Calculated properties

- GdNbN2S in No. 63: PBE largest atomic moment 6.81 μB, magnetisation 0.00 T, size of the spin polarisation at Fermi level 0.0 %, lead of parallel spins over the best other order -2 meV per magnetic atom
- KFeO2 in No. 19: PBE+U largest atomic moment 3.56 μB, magnetisation 0.00 T, lead of parallel spins over the best other order -385 meV per magnetic atom; vs experiment: KFeO2 (Pbca): ordered moment = 3.91 μB (for Fe, neutron powder diffraction)
- Na2Mn2CuP2Cl in No. 129: r2SCAN+rVV10 largest atomic moment 3.66 μB, magnetisation 0.00 T, size of the spin polarisation at Fermi level 0.0 %, lead of parallel spins over the best other order -468 meV per magnetic atom
- Cs2AgHgCl6 in No. 139: r2SCAN+rVV10 largest atomic moment 0.28 μB, magnetisation 0.00 T, lead of parallel spins over the best other order -29 meV per magnetic atom
- pyroxene NaGe2VO6: r²SCAN largest atomic moment 1.50 μB, magnetisation 0.00 T, lead of parallel spins over the best other order -6 meV per magnetic atom
- tetragonal BiCoO3 in P4mm: PBE largest atomic moment 2.40 μB, magnetisation 0.00 T, lead of parallel spins over the best other order -267 meV per magnetic atom; vs experiment: ordered moment = 3.24 μB (tetragonal perovskite, for Co, 5 K, neutron powder diffraction)
- Rb3Mn4F12 in No. 229: r²SCAN largest atomic moment 4.06 μB, magnetisation 0.78 T, size of the spin polarisation at Fermi level 100 %, lead of parallel spins over the best other order 12 meV per magnetic atom
- NiAlO2 in No. 194: r²SCAN largest atomic moment 1.03 μB, magnetisation 0.00 T, size of the spin polarisation at Fermi level 0.0 %, lead of parallel spins over the best other order -1 meV per magnetic atom
- Cs3Ni2AsO2(AsO4)2 in No. 1: r2SCAN+U largest atomic moment 1.71 μB, magnetisation 0.00 T, lead of parallel spins over the best other order -5 meV per magnetic atom
- ZnCr2O4 in No. 227: r2SCAN+U largest atomic moment 2.43 μB, magnetisation 0.00 T, lead of parallel spins over the best other order -25 meV per magnetic atom
- SrCuF5 in No. 15: HSE06 largest atomic moment 1.30 μB, magnetisation 0.00 T, lead of parallel spins over the best other order -67 meV per magnetic atom
- tetragonal EuNbO4: r²SCAN (remark: the magnetic order is undecided) largest atomic moment 5.97 μB, magnetisation 0.91 T, lead of parallel spins over the best other order 0.0 meV per magnetic atom